1. ZrAsTe [Immm]: r2SCAN bulk modulus B 69 GPa
2. Li2S2O7 [#62]: r2SCAN bulk modulus B 39 GPa
3. Bi4Ru2O11 [#2]: r2SCAN bulk modulus B 107 GPa
4. filled skutterudite LaFe4Sb12: r2SCAN bulk modulus B 73 GPa [lab value: bulk modulus 89 GPa (skutterudite, 298 K, 99% dense)]
5. ZrRu2IrB [#123]: r2SCAN bulk modulus B 264 GPa
6. ordered Sc0.75In0.125Al0.125N [#160]: PBEsol bulk modulus B 213 GPa
7. ZrNiAuAl [#187]: PBEsol bulk modulus B 159 GPa
8. La4PAsSb2 [P2/m]: PET-OMat-S (machine-learned potential) bulk modulus B 59 GPa
9. SiAs4Se8 [#216]: r2SCAN+rVV10 bulk modulus B 41 GPa
10. HfZr2Fe9 [#156]: r2SCAN bulk modulus B 149 GPa
11. magnesium metavanadate (MgV2O6) [#38]: r2SCAN bulk modulus B 68 GPa
12. BaRhCu2 [#160]: r2SCAN bulk modulus B 68 GPa
13. Ti5NbSb2 [#115]: r2SCAN bulk modulus B 128 GPa
14. Ir2PtAl3 [#123]: rev-vdW-DF2 bulk modulus B 218 GPa
15. C22H24O16Sm2 [#2]: r2SCAN+rVV10 bulk modulus B 31 GPa
16. CaMgSi2 [Pnma]: r2SCAN bulk modulus B 58 GPa
17. 1T-titanium(IV) selenide: r2SCAN+D3, Reuss's bound, as under hydrostatic pressure bulk modulus B 32 GPa
18. ordered Hg0.8Mg0.2S [#160]: PET-MAD-S 1.6 (machine-learned potential) bulk modulus B 55 GPa
19. geikielite (magnesium titanium trioxide): RPBE bulk modulus B 147 GPa [lab value: bulk modulus 161 GPa (single crystal, high-pressure single-crystal X-ray diffraction)]
20. ordered In0.25Ga0.75P0.75Sb0.25 [#6]: BEEF-vdW bulk modulus B 58 GPa
21. Ba3Nb5O15 [P4/mbm]: r2SCAN bulk modulus B 171 GPa
22. ScAlO3 perovskite [Pnma]: HSEsol bulk modulus B 239 GPa [lab value: bulk modulus 218 GPa (isothermal equation of state from diffraction to 5.2 GPa)]
23. Rh2ZnGa [Fm-3m]: r2SCAN bulk modulus B 209 GPa
24. Ta3W [#166]: r2SCAN bulk modulus B 229 GPa